Simulation summary

crystal & symmetry & system & method & remark & result & measured \\
\hline
4H-silicon carbide & P6$_3$mc & B incorporated on the Si sublattice neighboring B incorporated on the Si sublattice & r2SCAN & the host may rearrange around B_Si–B_Si(+2); at or just beyond a band edge in HSE06 & (0/+2) charge transition level above the VBM -0.51 eV & - \\
niobium oxytrifluoride (NbOF$_3$) & Cmcm & - & r²SCAN+rVV10 & - & hull distance 0.0 meV atom⁻¹; cohesive energy per atom 5.75 eV atom⁻¹; theoretical density 4.30 g/cm^3 & - \\
Bi4Ti3O12 & Aea2 & - & r2SCAN & - & mean atomic volume 12.9 Å^3/atom & Bi4Ti3O12 (Fmmm): volume 12.97 Å³/atom (diffraction) \\
Hg$_3$Cd$_4$Te$_6$I$_2$ & Cm & - & r2SCAN & - & mean atomic volume 36.8 Å^3/atom & - \\
KPt$_2$Se$_3$ & R$\bar{3}$m & - & r²SCAN+rVV10 and r²SCAN & - & Fröhlich α (electrons) 0.419; binding energy of the electron polaron 6.2 meV; electron effective mass including polaronic renormalisation 0.36 mₑ; Fröhlich coupling constant α for holes 0.712; hole polaron binding energy 10 meV; hole polaron effective mass 1.2 mₑ & - \\
Ba$_3$FeSbO$_7$ & I4mm & - & HSE06 & - & calculated smallest direct band-gap energy E$_g$,dir 2.90 eV; calculated E$_g$^SOC 2.47 eV & - \\
Zn5Te4S & Imm2 & - & r²SCAN+rVV10 & - & F$_{vib}$(50 K) 26 meV atom⁻¹; F$_{vib}$(100 K) 20 meV atom⁻¹; F$_{vib}$(298 K) -39 meV atom⁻¹; F$_{vib}$(600 K) -189 meV atom⁻¹; F$_{vib}$(1000 K) -448 meV atom⁻¹ & - \\
Ta$_{18}$Pt$_2$AlSb$_3$ & P$\bar{3}$ & - & r²SCAN+rVV10 & - & enthalpy of formation -0.23 eV atom⁻¹ & - \\
La$_2$AgSi$_3$ & P$\bar{6}$m2 & - & r2SCAN & - & theoretical density 5.71 g/cm^3; cohesive energy per atom 4.78 eV atom⁻¹; DOS at the Fermi level 0.523 per eV per atom & - \\
Y$_3$In$_5$S$_{12}$ & P2$_1$/m & - & r²SCAN shifted to the HSE06 gap & - & n (λ = 589 nm, E at 29° to c) 2.78; refractive index for 589 nm light polarised parallel to the b-axis 2.79; RI at 589 nm (vibration direction 23° from a) 2.88 & - \\
Au$_2$Sb & P6$_3$/mmc & - & PBEsol & - & room-temperature resistivity 14.6 μΩ cm & - \\
YbFeOSe & P6$_3$mc & - & r²SCAN shifted to the HSE06 gap & - & calculated onset–gap separation (E$_{onset}$ − E$_{gap}$) 0.03 eV; lowest photon energy with direct absorption coefficient α$_{dir}$ ≥ 10 μm⁻¹ 1.55 eV; α at 589 nm (direct transitions only) 63 per μm; photovoltaic efficiency limit of a 0.5 μm film from direct optical transitions 31.0 % & - \\